Simulation summary

According to r2SCAN + SOC, SrCaTe2 (space group R-3m) has a σ/τ (undoped, 900 K) of 0.00017 ×10¹⁸ per Ω m s.
According to DFT-HSE06, YAlSe3 (space group Pm) has a theoretical bandgap energy of 2.47 eV.
At the DFT-r2SCAN level, HgCrF6 (space group R-3) shows an average volume per atom of 13.5 Å^3/atom. In the lab, HgCrF6 (R-3) shows a volume of 13.54 Å³/atom (diffraction).
According to r2SCAN + SOC, HgCd2S3 (space group Cc) (remark: The undoped crystal's own electrons and holes change the coefficient by 10 μV/K or more up to 10¹⁸ per cm³ at 900 K, and the second set's often at heavier doping and lower temperature too. Those values hang on the gap, and on giving electrons and holes the same relaxation time. r2SCAN usually makes a gap too narrow. HSE06 gives these bands a gap of 1.51 eV) has a σ/τ (undoped, 600 K) of 0.00070 ×10¹⁸ per Ω m s and a σ/τ (undoped, 900 K) of 0.025 ×10¹⁸ per Ω m s.